DFT results

Compound	Space group	System	Functional	Remark	Result	measured
gamma-Ge3N4	Fd-3m, no. 227	-	LDA	-	bulk elastic modulus 249 GPa	bulk modulus = 295 GPa (powder, high-pressure equation of state)
zero-dimensional perovskite Br6Cs4Sn	-	-	HSE06	-	calculated lowest direct bandgap 4.11 eV; calculated band gap in the presence of spin-orbit coupling 3.99 eV; calculated direct band gap with SOC 3.99 eV	-
BaPtSi3	I4mm	-	OFR2	-	electronic DOS in a window of about ±0.2 eV centered on the Fermi energy 0.344 states/eV per atom	-
amorphous hafnium-oxygen (33.3 at.% Hf and 66.7 at.% O)	-	Vac(O), site-averaged	HSE06	this method missed its lab check; a learned potential made the glass; only 4 of 12 sites gave a value	unrelaxed charge transition level from E_VBM, 0 → -1 in the 0 geometry 5.72 eV; vertical charge transition level below the CBM, charge 0 to -1 -0.04 eV	-
C23H22O5	P1, no. 1	-	r2SCAN+rVV10	-	m_h* (6° from b) 3.5 mₑ; valence-band hole effective mass at an angle of 4° to the reciprocal axis a* 11 mₑ; m_h at 8° to the (001) plane normal 39 mₑ	-
AsBaCsS4	Pnma, no. 62	-	r2SCAN+rVV10	-	mean atoms-in-molecules (AIM) basin volume for Cs 36.9 Å³; mean atoms-in-molecules (AIM) basin volume for Ba 26.8 Å³; mean atoms-in-molecules (AIM) basin volume for As 13.6 Å³; mean atoms-in-molecules (AIM) basin volume for S 32.1 Å³	-
GaIn2Se2Te	P3m1, no. 156	under uniaxial strain of +1.6% in the [11-20] direction	rVV10	-	softest optical mode frequency at q = 0 (negative if unstable) 13.86 cm-1	-
ZrMoSe4	Cm	sheet, 1 layer	rVV10	-	E_vac − E_VBM 5.89 eV	-